DFT results

Q: What does r2SCAN+rVV10 give for CrSeCl [Pmma]?
A: The cell volume per atom is 21 A^3/atom.

In experiments on unstrained BaAlGeH (P3m1), the volume is 21.32 Å³/atom (300 K, diffraction).
Q: What does DFT (PBE) give for BaAlGeH [P3m1] (+0.8% uniaxial strain along [0001])?
A: The cell volume per atom is 22 A^3/atom.

Q: What does r2SCAN+rVV10 give for BiUO$_{4}$ [R$\bar{3}$m]?
A: The cell volume per atom is 13 A^3/atom.

Q: What does r2SCAN+rVV10 give for CsAgZnTe$_{2}$ [Cmme]?
A: The cell volume per atom is 31 A^3/atom.